{"formula": "CuAu-ordered Ga2AsP", "sg": "P-4m2", "case": "1 + 1 superlattice", "xc": "r2SCAN", "calculated density [g/cc]": 4.747, "⟨dNN⟩ [Å]": 2.393, "length of lattice vector a [Å]": 3.929, "cell length c [Å]": 5.559, "mean nearest-neighbour (NN) distance of phosphorus for a coordination number of 4 [Å]": 2.379, "mean nearest-neighbour (NN) distance of arsenic for a coordination number of 4 [Å]": 2.434}
{"formula": "InGa₅Te₃Se₃", "sg": "Cm, #8", "xc": "rVV10", "lowest q = 0 optical phonon frequency ν_opt (minus sign if imaginary) [cm^-1]": 40.59}
{"formula": "α-CO", "case": "-3.6% uniaxial strain along [001], other dimensions held", "xc": "HSE06+D3", "photon energy at which the absorption coefficient reaches 10 μm⁻¹ [eV]": 7.934, "R at 589 nm [%]": 2.271, "RI at 589 nm": 1.355, "extinction coefficient κ (λ = 589 nm)": 0.000, "RI at 193 nm": 1.476, "extinction coefficient κ (λ = 193 nm)": 0.000, "experiment": "CO (P213): refractive index 1.3 (film, at 632.8 nm, 20 K, laser interferometry)"}
{"formula": "NbRhGe", "sg": "Pnma, #62", "case": "free carriers (electrons)", "xc": "HSE06 + SOC", "S (600 K, doping 1e+18 cm⁻³) [uV/K]": 15, "S (600 K, doping 1e+19 cm⁻³) [uV/K]": 14, "S (600 K, doping 1e+20 cm⁻³) [uV/K]": 12, "S (600 K, doping 1e+21 cm⁻³) [uV/K]": -16}